{"compound": "barium yttrium tin phosphide BaYSnP3", "space_group": "Pnma", "method": "r²SCAN+rVV10", "formation energy [eV per atom]": -1.0}
{"compound": "RhCuIn3 intermetallic", "space_group": "I4mm", "method": "DFT-PBEsol", "formation energy [eV per atom]": -0.1}
{"compound": "vanadium phosphide VP4", "space_group": "C2/m", "method": "DFT (r2SCAN)", "formation energy [eV per atom]": -0.4}
{"compound": "cesium rubidium calcium chloride Cs3Rb3CaCl8", "space_group": "R-3m", "method": "r²SCAN+rVV10", "formation energy [eV per atom]": -2.4}
{"compound": "SrZnS2O8", "space_group": "P-3m1", "method": "PBEsol+D3(BJ)", "remark": "doubtful: it includes the strain energy of another functional's geometry", "formation energy [eV per atom]": -1.9}
{"compound": "Cs2Po2Se3", "space_group": "C2/m", "method": "r²SCAN+rVV10", "formation energy [eV per atom]": -0.7}
{"compound": "rubidium thallium silver chloride RbTlAg2Cl4", "space_group": "I222", "method": "r²SCAN+rVV10", "formation energy [eV per atom]": -1.2}
{"compound": "Ba4B11O20F", "space_group": "Cmc21", "method": "DFT (r2SCAN)", "formation energy [eV per atom]": -2.9}
{"compound": "La5Ga2", "space_group": "Ibam", "method": "hybrid DFT (HSE06)", "remark": "doubtful: it includes the strain energy of another functional's geometry", "formation energy [eV per atom]": -0.4}
{"compound": "Pu2Rh2In intermetallic", "space_group": "P4/mbm", "method": "DFT (r2SCAN)", "formation energy [eV per atom]": -0.7}
{"compound": "ErIr3B2", "space_group": "P6/mmm", "method": "DFT (r2SCAN)", "formation energy [eV per atom]": -0.8}
{"compound": "Y4As3Se", "space_group": "I4/mmm", "method": "DFT (r2SCAN)", "formation energy [eV per atom]": -1.9}
{"compound": "beryllium zinc lead arsenide BeZnPb2As4", "space_group": "Ama2", "method": "PET-MAD-S 1.6 (machine-learned potential)", "formation energy [eV per atom]": -0.1}
{"compound": "magnesium lead selenide Mg4PbSe5", "space_group": "Imm2", "method": "MACE-MPA-0 (machine-learned potential)", "formation energy [eV per atom]": -1.1}
{"compound": "LiBO2", "space_group": "P2_1/c", "method": "vdW-DF2", "formation energy [eV per atom]": -2.7, "observed": "formation enthalpy -1019.2 kJ/mol (298.15 K)"}
{"compound": "chromium boride Cr2B3", "space_group": "Cmcm", "method": "DFT (r2SCAN)", "remark": "doubtful: it includes the strain energy of another functional's geometry", "formation energy [eV per atom]": -0.3}
{"compound": "magnesium zinc mercury telluride MgZn2Hg2Te5", "space_group": "Imm2", "method": "hybrid DFT (HSE06)", "formation energy [eV per atom]": -0.6}
{"compound": "PbAl2SnO6", "space_group": "Amm2", "method": "DFT (r2SCAN)", "formation energy [eV per atom]": -2.3}
{"compound": "barium palladium arsenide BaPd6As4", "space_group": "P-6m2", "method": "DFT (r2SCAN)", "formation energy [eV per atom]": -0.5}
{"compound": "In6N2P2SbAs", "space_group": "P1", "method": "DFT (LDA)", "remark": "doubtful: it includes the strain energy of another functional's geometry", "formation energy [eV per atom]": -0.1}
{"compound": "Zr2Pt2Ga intermetallic", "space_group": "C2/c", "method": "hybrid DFT (HSE06)", "remark": "doubtful: it includes the strain energy of another functional's geometry", "formation energy [eV per atom]": -1.1}
{"compound": "hafnium niobium aluminum carbide Hf2NbAlC4", "space_group": "Pmmm", "method": "DFT (r2SCAN)", "formation energy [eV per atom]": -0.6}
{"compound": "La2ThAlC", "space_group": "P4/mmm", "method": "DFT (r2SCAN)", "formation energy [eV per atom]": -0.3}
{"compound": "Ta4C2SbAs", "space_group": "P-6m2", "method": "DFT (r2SCAN)", "formation energy [eV per atom]": -0.5}
{"compound": "vanadium germanide V5Ge", "space_group": "Cmmm", "method": "DFT (LDA)", "remark": "doubtful: it includes the strain energy of another functional's geometry", "formation energy [eV per atom]": -0.2}
{"compound": "Ba4Fe5Ga3O16", "space_group": "P1", "method": "hybrid DFT (HSE06)", "formation energy [eV per atom]": -2.2}
{"compound": "Sc4RuCu2 intermetallic", "space_group": "R-3m", "method": "DFT (r2SCAN)", "formation energy [eV per atom]": -0.3}
{"compound": "iridium germanide IrGe", "space_group": "P2_13", "method": "hybrid DFT (HSE06)", "formation energy [eV per atom]": -0.3, "observed": "IrGe (Pnma): formation enthalpy -66.21 kJ/mol (direct synthesis calorimetry)"}
{"compound": "NbNi2Zn intermetallic", "space_group": "Fm-3m", "method": "DFT (r2SCAN)", "formation energy [eV per atom]": -0.2}
{"compound": "GeO2", "space_group": "P6_322", "method": "DFT (r2SCAN)", "formation energy [eV per atom]": -1.7, "observed": "GeO2 (amorphous): formation enthalpy -128.4 kcal/mol (298 K)"}
{"compound": "Ga4N2PAs", "space_group": "I-42m", "method": "SevenNet-l3i5 (machine-learned potential)", "formation energy [eV per atom]": -0.1}
{"compound": "TaMoAu2 intermetallic", "space_group": "Cmmm", "method": "optB88-vdW", "remark": "doubtful: it includes the strain energy of another functional's geometry", "formation energy [eV per atom]": 0.1}